First-principles data

crystal  space group  case  experimental value  functional  remark  result
In3AlAs3Sb  Pmm2  at 0.5 GPa  -  DFT-HSE06  -  calculated minimum vertical band gap 0.560 eV
Tl<sub>2</sub>Pa<sub>3</sub>Se<sub>8</sub>  C2/m  -  -  r2SCAN+rVV10  -  energy above the convex hull 72 meV per atom; cohesion energy 4.87 eV/atom; mass density 6.58 g/cc; DFT+SOC formation energy -1.250 eV/atom
WN(10-10) [P-6m2] on top of SrBi<sub>2</sub>O<sub>4</sub>(100) [C2/m]  -  -  -  r2SCAN+rVV10  -  shortest interfacial contact distance 3.20 Å; interface dipole (ID) 1.07 eV
GaSiO<sub>3</sub>  P-31m  under +0.75% shear between [0001] and [11-20]  -  MACE-MPA-0+D3(BJ) (machine-learned potential)  -  elastic strain energy 0.066 meV per atom; τ<sub>shear</sub> 0.243 GPa
AlC3NH8Cl2  P-1  -  -  r2SCAN+rVV10  -  magnitude of the Al quadrupole coupling constant 3.14 MHz; highest nuclear quadrupole resonance frequency of aluminum 0.874 MHz
Fe<sub>57</sub>B<sub>19</sub>Ga<sub>12</sub>Zr<sub>12</sub> glass  -  -  -  DFT-r2SCAN  a learned potential made the glass  ρ 7.184 g/cc; ΔE<sub>form</sub> -0.082 eV/atom
RbBaZnF6  Imma  -  -  DFT-r2SCAN  -  V/N 18 Å3/atom
C<sub>4</sub>H<sub>14</sub>CdCl<sub>2</sub>N<sub>2</sub>O<sub>5</sub>S  P2<sub>1</sub>  -  -  DFT-HSE06  -  calculated minimum vertical gap between the valence and conduction bands 5.93 eV; bandgap calculated with spin–orbit coupling (SOC) 5.93 eV
Na<sub>2</sub>AgCeBr<sub>8</sub>  P-1  -  -  DFT-HSE06  -  calculated minimum vertical gap between the valence and conduction bands 1.25 eV
ordered K<sub>1.5</sub>Na<sub>0.5</sub>CeO<sub>3</sub>  C2/m  -  -  DFT-r2SCAN  -  energy separation ΔE to the next valence band 0.00 eV
Al<sub>2</sub>(HPO<sub>3</sub>)<sub>3</sub>  P6<sub>3</sub>/m  -  volume 11.14 Å³/atom (293 K, diffraction)  DFT-r2SCAN  -  V/N 11 Å3/atom
Gd3ReO8  P21/c  -  -  r2SCAN shifted to the HSE06 gap  -  direct absorption onset at α = 1 μm⁻¹ 3.14 eV; calculated absorption threshold measured from the band-gap energy 0.11 eV; direct absorption onset at α = 10 μm⁻¹ 3.39 eV; direct absorption coefficient at 589 nm 0.00 per μm; maximum theoretical PV efficiency for a 0.5-micrometer-thick absorber (direct absorption only) 3.1 %